First-principles data

Task: estimate the r2SCAN+rVV10 result for BaNpCl6 [R-3].
Answer: electron mass (in the ab plane) 34 m_e and electron mass (along c) 26 m_e

Task: estimate the r2SCAN+rVV10 result for BaMgSnBi [I4/mmm].
Answer: width of the hyperbolic range of photon energy 0.98 eV, chroma C* 8, lightness L* 63, redness a* 0.00, yellowness b* -8 and least plasma energy over polarisations 0.30 eV

Q: What does r2SCAN give for Hf3Ni2Zn3 [P-62m]?
A: The electrons per atom (filled shells, Hf 5d) is 3.4, the band centre from the Fermi level (filled shells, Hf 5d) is -2.46 eV, the electrons per atom (filled shells, Ni 3d) is 8.8, the band centre from the Fermi level (filled shells, Ni 3d) is -2.65 eV, the electrons per atom (filled shells, Zn 3d) is 9.9 and the band centre from the Fermi level (filled shells, Zn 3d) is -7.33 eV.

Task: estimate the r2SCAN result for SrCuNpO5 [P-1].
Answer: formation energy -2.55 eV/atom

Task: estimate the HSE06 result for Al on La's site next to a vacancy of La in hexagonal La2O3 [P-3m1] (remark: Al_La–v_La can rearrange into a lower defect).
Answer: binding energy (positive if they attract) (Fermi level at mid-gap) 0.26 eV and binding energy (positive if they attract) (Fermi level at the conduction band's bottom) -0.21 eV

Task: estimate the HSE06 result for Cs2SrPuO4 [P2/m].
Answer: calculated least direct gap 3.06 eV

Task: estimate the r2SCAN result for Zr2TaGe6 [C222].
Answer: density 8.522 g/cm³, mean distance to the nearest neighbour 2.715 Å, lattice constant a 5.066 Å, lattice constant b 8.833 Å, lattice constant c 6.960 Å and mean distance from Zr to its 10 nearest neighbours 2.869 Å

Q: What does HSE06 give for PbBi2ZrO6 [R3]?
A: The lowest optical phonon at the zone centre (negative if imaginary) is 68.02 cm⁻¹.

Q: What does HSE06 give for Ti5MoCu4 [P4/mmm] (remark: doubtful)?
A: The formation energy is -0.07 eV/atom.

Q: What does r2SCAN give for Ta2NbC2(11-1) [C2/c]?
A: The surface energy is 2.60 J/m2.

Task: estimate the TPSS result for vanadium borate [R-3] (remark: not the ground state).
Answer: magnetic moment 0.00 μB/atom
As measured, VBO3 (R-3c) has a net moment of 0.362 μB/atom (from static magnetisation).

Q: What does PBEsol with spin–orbit coupling give for BaPtIn2 [Cmcm]?
A: The highest phonon energy is 19 meV.

Task: estimate the r2SCAN result for nickel sesquioxide [R-3c].
Answer: shear modulus 86.5 GPa and Young's modulus 231 GPa

Task: estimate the r2SCAN result for Hf2NiAs2 [P63/mmc].
Answer: magnetic moment 0.00 μB/atom

Task: estimate the r2SCAN result for Zr2TiAuC [P4/mmm].
Answer: unscreened plasma energy of free electrons 2.97 eV, least unscreened plasma energy over polarisations 2.90 eV, lowest plasmon 15.59 eV, sunlight absorbed by an opaque piece 51 %, daylight through a 10 nm film 23 % and width of hyperbolic range 0.00 eV

Task: estimate the r2SCANh result for iron trigallide [P42/mnm] (with r2SCAN cell and atomic positions).
Answer: calculated least direct gap 1.52 eV